[DFT-r2SCAN] Hf4ZnC2N [R-3m]: R(450 nm) = 49 %, R(550 nm) = 45 %, R(633 nm) = 45 %, R(650 nm) = 45 %
[DFT-r2SCAN] NiIr2Cu3 [Pmmm, no. 47]: E_form = 0.11 eV/atom
[DFT-r2SCAN] Ba3GaAlGe2 [Imm2, no. 44]: temperature coefficient of resistivity at 300 K = 0.35 % per K, ρ(77 K) = 20 micro-ohm cm, 8 nm wire resistivity at 300 K along the best of three axes = 65 micro-ohm cm, current-weighted electron mean free path at 300 K = 4.7 nm, Drude relaxation time at 300 K = 11 fs, κe (Wiedemann–Franz, 300 K) = 7.2 W/m-K
[r2SCAN+rVV10] SrGe(BO3)2 [R-3, no. 148]: theoretical density = 4.31 g cm⁻³, formation energy with respect to competing phases = 14 meV/atom, crystal binding energy relative to isolated atoms = 6.21 eV/atom
[PBE0] ordered Hf0.5Zr0.5O2 [Pc, no. 7], nearest-neighbor La(Hf)–Sc(Hf) pair, an ordered alloy (remark: the host may rearrange around La_Hf–Sc_Hf(+2); the host may rearrange around La_Hf(+1); the host may rearrange around Sc_Hf(+1)): binding energy (isolated defects minus complex) for La(Hf)^{•} + Sc(Hf)^{•} ⇌ (La(Hf)–Sc(Hf))^{••} = 0.95 eV
[DFT-HSE06] zinc diarsenide (ZnAs2) [I4122, no. 98]: theoretical E_gap = 1.10 eV; vs expt.: ZnAs2 (P21/c): band gap 0.92 eV
[r2SCAN+rVV10 with HSE06 band edges] Zn3BeTe4 [I-42m, no. 121], Zn(Te), in the growth that favours it most: defect formation energy at mid-gap = 3.03 eV
[r2SCAN+rVV10] lead bromochloride (PbBrCl) [R-3m, no. 166]: E_form = -1.19 eV/atom
[SCAN] Zr2BTe [R-3m, no. 166]: theoretical E_gap = 0.00 eV
[DFT-r2SCAN] Sc2Ni2Rh4P [I4/mmm, no. 139] (remark: metallic, and in good metals electrons carry most of the heat): B/G = 3.91, longitudinal sound velocity vL = 5.52 km/s, shear wave velocity = 2.41 km/s, average sound velocity = 2.72 km/s, Debye characteristic temperature = 333 K, minimum lattice thermal conductivity = 0.97 W/m-K
[DFT-r2SCAN] Ni7RhSi8 [P-1, no. 2]: shear elastic modulus = 84 GPa, modulus of elasticity in tension = 219 GPa
[DFT-r2SCAN] Ba7Pt(BO3)6 [R-3, no. 148], at 600 K: ω at 50% κph accumulation (100 nm grains) = 41 1/cm, ω at 90% κph accumulation (100 nm grains) = 119 1/cm
[r2SCAN+rVV10] rhombohedral NaYS2(10-14)/monoclinic TaON(111) interface: work of separation per unit area = 0.792 J/m2, minimum distance across the interface d_min = 2.26 Å, interface dipole (ID) = -0.655 eV
[DFT-r2SCAN] ScZrNi [Pnma]: ρλ product along the least favorable axis = 29.7 ×10⁻¹⁶ Ω m²
[DFT-r2SCAN] Sc5Ga2Ge2 [Cmce, no. 64]: minimum Ga–Ga interatomic distance = 2.53 Å, shortest Sc–Ge distance = 2.80 Å, shortest Sc–Ga distance = 2.85 Å
[r2SCAN+rVV10] Ru(0001) on CaF2(110) (fluorite structure) (remark: this method failed a lab check: a work of adhesion's change between two substrates): interface separation energy = 0.58 J/m2, adhesion energy Wad (capped at twice the metal's surface energy) = 0.58 J/m2, contact angle (CA) = 145 degrees
[DFT-r2SCAN] LaGaAl3 [I4mm, no. 107]: interband part of Im ε(ω) at a photon energy of 3 eV = 22, interband part of Im ε(ω) at a photon energy of 5 eV = 7.4
[r2SCANh] ZnFeO2 [Pna21, no. 33]: theoretical E_gap = 0.24 eV
[DD-RSH-CAM] ordered Ga0.25Al0.75N [Amm2, no. 38], +2% uniaxial strain along [100]: theoretical E_gap = 5.22 eV; vs expt.: Ga0.25Al0.75N (alloy, wurtzite, P63mc): band gap 5.25 eV (film, 300 K, deep-UV photoluminescence)
[DFT-HSE06] RbCuO2 [Cmcm]: theoretical minimum direct band gap = 3.42 eV, theoretical band gap in the presence of spin-orbit coupling = 3.02 eV
[DFT-PBEsol] Mg3WN3 [Cmcm]: Debye temperature ΘD from the average sound velocity = 561.1 K
[DFT-r2SCAN] epsilon-iron monosilicide [P213, no. 198]: GH = 168.0 GPa, Young's modulus E in the Hill approximation = 409.9 GPa, C11 = 446.5 GPa, C12 = 142.8 GPa, C44 = 179.7 GPa; vs expt.: shear modulus 116.5 GPa (ultrasonic interferometry with synchrotron X-rays), Young's modulus 312 GPa (polycrystal, 273 K, flexural resonance), C11 346.3 GPa (single crystal, 6.5 K, ultrasonic pulse-echo), C12 112.9 GPa (single crystal, 292.8 K, ultrasonic pulse-echo), C44 125.2 GPa (single crystal, 300 K)
[DFT-r2SCAN] wurtz-stannite Li2CdSiS4: electron effective mass along [100] = 0.20 m₀, effective electron mass in the c direction = 0.43 m₀, me* along b = 0.47 m₀
[r2SCAN with spin–orbit coupling] 6R-calcium disilicide [R-3m, no. 166] (remark: The undoped crystal's own electrons and holes change the coefficient by 10 μV/K or more up to 10²¹ per cm³ at 300 K, up to 10²¹ at 600 K and up to 10²¹ at 900 K, and the second set's often at heavier doping and lower temperature too. Those values, of which some even have their sign reversed, hang on the overlap, and on giving electrons and holes the same relaxation time. r2SCAN can close a real gap. HSE06 gives these bands no gap): thermoelectric power of the undoped crystal parallel to the a axis at 300 K = -17 μV/K, thermoelectric power of the undoped crystal parallel to the a axis at 600 K = -32 μV/K, thermoelectric power of the undoped crystal parallel to the a axis at 900 K = -44 μV/K, thermopower S (undoped, c direction, 900 K) = 25 μV/K
[DFT-PBEsol] ordered Ga0.6Al0.4P0.6As0.4 [R3m, no. 160]: volume = 21.2 Å3/atom
[DFT-r2SCAN] TiN [P63/mmc]: theoretical density = 5.35 g cm⁻³, formation energy with respect to competing phases = 70 meV/atom, crystal binding energy relative to isolated atoms = 6.60 eV/atom, total density of states (TDOS) at EF = 0.38 per eV per atom; vs expt.: TiN (Fm-3m): density 5.43 g/cm³ (theoretical (fully dense) value), cohesive energy 6.61 eV per atom
[DFT-r2SCAN] GaW4S8 [F-43m]: electric field gradient Vzz at Ga = 0.00 ×10²¹ V/m², electric field gradient Vzz at W = 0.35 ×10²¹ V/m², asymmetry parameter η of the W EFG tensor = 0.00
[r2SCAN with spin–orbit coupling] CaAl2O(BO3)2 [R-3c, no. 167], mobile electrons: Seebeck coefficient α for a doping density of 1e+18/cm³ at 300 K = -416 μV/K, Seebeck coefficient α for a doping density of 1e+19/cm³ at 300 K = -224 μV/K, Seebeck coefficient α for a doping density of 1e+20/cm³ at 300 K = -73 μV/K
[PBE0] zircon-type hafnium silicate, nearest-neighbor V(Si)–H(i) pair (remark: the host may rearrange around v_Si–H_i(0)): (0/-3) CTL above the VBM = 3.08 eV
[r2SCAN+rVV10] K5CoO2Se [P4/mmm, no. 123]: net spin moment = 0.00 μB per atom
[DFT-r2SCAN] TaRuSi [Pnma]: R(450 nm) = 52 %, R(550 nm) = 53 %, R(633 nm) = 53 %, R(650 nm) = 53 %
[DFT-HSE06] AgRuO3 [R-3, no. 148], (10-14) facet, top layer O, then O and RuO, from the bulk band edges: surface electron affinity = 4.97 eV